| Crystal | Symmetry | Functional | Remark | Heat of formation [eV atom⁻¹] | measured |
|---|---|---|---|---|---|
| monoclinic Au₄In | No. 12 | DFT-r2SCAN | - | -0.11 | - |
| orthorhombic Ba₃Pt₂Bi₃ | No. 63 | r2SCAN+rVV10 | - | -0.90 | - |
| trigonal Zr₃Hf₂S₇Se₃ | No. 156 | rev-vdW-DF2 | - | -1.61 | - |
| layered perovskite Ca₂Nb₂O₇ | No. 4 | DFT-r2SCAN | - | -3.20 | formation enthalpy = -3346 kJ/mol, or -3.153 eV/atom (298.15 K) |
| Na5Nd4Si4O16F | I-4 | DFT-r2SCAN | - | -3.14 | - |
| rhombohedral ScAuS₂ | No. 166 | RPA@r2SCAN | - | -1.40 | - |
| tetragonal Y₂AuAg₃ | No. 99 | SevenNet-0 (machine-learned potential) | - | -0.47 | - |
| monoclinic PtSnCO₆ | No. 4 | r2SCAN+rVV10 | - | -1.28 | - |
| Li4Ag | I4/m | rSCAN | doubtful: it includes the strain energy of another functional's geometry | -0.10 | - |
| trigonal K₂HfSb₂O₆ | No. 164 | r2SCAN+rVV10 | - | -2.24 | - |
| monoclinic SnV₂Br₆ | No. 12 | r2SCAN+U+rVV10 | - | -1.04 | - |
| MnV4O5 | Cmcm | r2SCAN+U | - | -2.08 | - |
| orthorhombic Er₁₁Ir₄Tl₉ | No. 65 | DFT-r2SCAN | - | -0.64 | - |
| Co2Ni2GeSi | P4mm | DFT-r2SCAN | doubtful | -0.17 | - |
| tetragonal Sr₂MnO₂Cl₂ | No. 139 | DFT-PBEsol | - | -2.31 | - |
| RuN2 | Pnnm | RPA@r2SCAN | - | 0.46 | - |
| tetragonal TeO₂ | No. 141 | DFT-HSE06 | - | -0.53 | TeO2 (P41212): formation enthalpy = -324.8 kJ/mol |
| gamma-TiAl | P4/mmm | PET-OMAD-S (machine-learned potential) | - | -0.41 | formation enthalpy = -72.7 kJ/mol |
| rhombohedral KAg₂PuCl₆ | No. 148 | r2SCAN+rVV10 | - | -1.69 | - |
| Ag3As2O6 | P63/mcm | DFT-r2SCAN | - | -0.81 | - |
| rhombohedral Mg₄HgS₅ | No. 160 | DFT-HSE06 | - | -1.30 | - |